The ionization potential of potassium is 419 kJ/mol.

The measured ionization potential of calcium is 590 kJ/mol.

Scandium's ionization potential is 633 kJ/mol.

Titanium's ionization potential is 659 kJ/mol.

What is the ionization potential of vanadium? It is 651 kJ/mol.

In the gas phase, chromium has an ionization potential of 653 kJ/mol as a free atom.